DFT results

[r2SCAN] hexagonal FeInO3: total magnetic moment per atom = 0.00 μ_B/atom
[r2SCAN+U+rVV10 shifted to the HSE06 gap] orthorhombic ordered CoBr1.5Cl0.5 in Pmm2: refractive index n (λ → ∞) = 1.87, ε∞ = 3.51, RI at 589 nm = 1.92, long-wavelength Δn = 0.032, birefringence (λ = 589 nm) = 0.043, Vd = 25
[r2SCAN shifted to the HSE06 gap] β-RbSmMo2O8: refractive index n (λ → ∞) = 1.91, ε∞ = 3.67, RI at 589 nm = 1.96, long-wavelength Δn = 0.019, birefringence (λ = 589 nm) = 0.018, Vd = 30
[r2SCAN] Ge(111)/Y3Ge5(0001) heterointerface with P atoms occupying Ge sites, 1.2×10¹⁴ per cm² (remark: the Fermi level reaches a band edge; an idealized interface; this method failed its lab check): change in n-type Schottky barrier height (doped − undoped) = -0.05 eV
[r2SCAN+rVV10] Sr3MgO in Pm-3m: m(Mg) = 0.08 μB
[r2SCAN] trigonal NaPtTeO6 in P-31c: oxygen 2p occupation number per atom = 4.9, occupied O 2p band center relative to the Fermi level = -3.11 eV
[TPSS] cubic CaTiZnGa in F-43m, on the lattice of CaScZnGa: N(E) within ~0.2 eV of EF = 0.810 states/eV per atom, ⟨vF⟩ = 2.378 10⁵ m/s, spin polarization around the Fermi energy = 50.33 %, largest atomic spin magnetic moment = 0.903 μB
[r2SCAN] monoclinic AgPdF3 in P2_1/m, at 300 K: lattice thermal conductivity along the a axis within a single 100 nm grain = 1.0 W/(m·K), lattice contribution to the thermal conductivity along b within one grain of size 100 nm = 2.4 W/(m·K), c-axis κph within one 100 nm crystallite = 1.3 W/(m·K)
[r2SCAN+rVV10] trigonal Bi4VTe7 in P-3m1: magnetic ordering temperature in the mean-field approximation = 181 K, Curie–Weiss temperature = 181 K, magnon band width = 47 meV
[HSEsol] VB3 in R-3m, (11-20) surface, 4.4 Å film: work function φ = 4.90 eV
[HSE06] orthorhombic MnAsO4 in Cmmm: largest sphere-integrated Mn moment magnitude = 3.28 μB
[rev-vdW-DF2] delafossite CuCrO2: isotropic shear modulus = 51.4 GPa, aggregate Young's modulus = 139 GPa, polycrystalline Poisson's ratio ν = 0.350, elastic constant C11 = 192 GPa, elastic constant C12 = 74.0 GPa, elastic constant C13 = 143 GPa [experimental value: C11 = 242 GPa (experimental value quoted from Aktas et al.)]
[r2SCAN] orthorhombic La2PdPt in Amm2: La 5d partial density of states at the Fermi level per eV per La atom = 0.91, La 4f partial density of states at the Fermi level per eV per La atom = 0.094, Pd 4d partial density of states at the Fermi level per eV per Pd atom = 0.095, Pt 5d partial density of states at the Fermi level per eV per Pt atom = 0.12
[PBEsol] L12 Ni3Pd in Pm-3m: N(E) within ~0.2 eV of EF = 1.650 states/eV per atom, spin polarization around the Fermi energy = -80.12 %, largest atomic spin magnetic moment = 0.703 μB
[r2SCAN] monoclinic Ti5Rh6In in P2/m: C44 = 59.1 GPa, C55 = 71.1 GPa, C66 = 71.0 GPa, C15 = -13.5 GPa, C25 = 27.0 GPa, C35 = -9.2 GPa
[PET-MAD-S 1.6 (machine-learned potential)] tetragonal ordered Sn0.125Si0.875 in P-4m2, -0.5% biaxial strain in the (001) plane: E_strained − E_unstrained = 0.457 meV per atom, mean in-plane stress σ∥ (positive = tensile) = -0.677 GPa
[r2SCAN] HfCu6Zn5 in Cmmm: optical absorption per unit volume of a small spherical particle in water between 400 and 700 nm = 13 μm²/μm³, optical absorption per unit volume of a small spherical particle in water between 700 and 1350 nm = 4.1 μm²/μm³
[r2SCAN] tetragonal Zn2SiSe4 in I-4, neutral point defect Va_Se: net magnetic moment of the vacancy supercell relative to the pristine supercell = 0.00 μB
[r2SCAN] tetragonal LaMnFeSi2 in I-4m2: first-neighbor distance r(Fe–Si) = 2.46 Å, first-neighbor distance r(Mn–Si) = 2.46 Å, first-neighbor distance r(La–Si) = 3.17 Å
[r2SCAN with HSE06 band edges] monoclinic HfO2, point defect Cr_i: free-to-bound emission linewidth at room temperature (electron capture in charge state +3) = 0.74 eV
[r2SCAN] monoclinic Pd2GaAl8 in C2/m: B0 = 105 GPa
[r2SCAN] hexagonal CeAuIn in P-62m (remark: One compound that might be among its lowest competing phases, Ce2Au3In5 (space group Pnma, with 80 atoms in its primitive cell), went uncalculated, so the energy above the hull may be too low): energy above the hull (EAH) = 0.0 meV per atom
[HSE06 + SOC] AlN/GaN on Al0.6875Ga0.3125N(0001): ΔEc (GaN relative to AlN) = -1.387 eV, computed band gap of AlN = 5.461 eV, computed band gap of GaN = 3.303 eV [experimental value: the interface of AlN with GaN: conduction band offset = 2 eV (in size, (0001) face)]
[r2SCAN+rVV10] CdSiAs2(110) covered by AgInS2(110) (remark: not checked against measurements): ΔEv (AgInS2 relative to CdSiAs2) = -0.47 eV, ΔEc (AgInS2 relative to CdSiAs2) = -0.79 eV
[r2SCAN+rVV10] rhombohedral Cs4Y3NpSe8 in R-3m: VBM offset between the two spin channels = 1.32 eV, energy of the other spin channel's band edge above the conduction band minimum = 0.10 eV
[r2SCAN+rVV10] triclinic ThSe4Br6 in P-1: energy above the hull (EAH) = 18 meV per atom, cohesive energy (E_coh) = 3.28 eV per atom, density = 4.72 g/cm3, SOC-corrected formation energy = -0.915 eV per atom
[r2SCAN+rVV10] orthorhombic K2TeS2 in Cmc2_1, (110) slab: surface ionization potential (IP) = 4.08 eV
[PBEsol] trigonal Sr3Ti2ZrO9 in P-3m1, -1.2% biaxial strain in the (0001) plane: mean atomic volume = 12.3 Å^3/atom
[r2SCAN+rVV10] monoclinic BiHg4Se2Cl5 in P2_1/c: bismuth 6s occupation number per atom = 2.0, DOS-weighted average of E − E_VBM over occupied Bi 6s states = -9.30 eV, bismuth 6p occupation number per atom = 1.8, mercury 5d occupation number per atom = 9.9, DOS-weighted average of E − E_VBM over occupied Hg 5d states = -5.60 eV, selenium 4p occupation number per atom = 4.7
[HSE06] YInO3 in Pna21: computed band gap Eg = 4.23 eV [experimental value: YInO3 (P63cm): band gap = 3.8 eV (powder, diffuse reflectance edge)]
[r2SCAN] Y3Rh2Ag in P4/mmm (remark: metallic, and in good metals electrons carry most of the heat): electronic thermal conductivity LσT at room temperature (Wiedemann–Franz) = 53 W/(m·K), B/G = 3.02, compressional wave velocity = 4.26 km/s, sound velocity vT (shear mode) = 2.04 km/s, mean sound speed = 2.30 km/s, Debye temp. = 247 K, minimum lattice contribution to the thermal conductivity = 0.60 W/(m·K)
[r2SCAN+rVV10] C14H28N2O6 in P-1: first-neighbor distance r(H–N) = 1.06 Å, first-neighbor distance r(C–H) = 1.09 Å, first-neighbor distance r(C–O) = 1.26 Å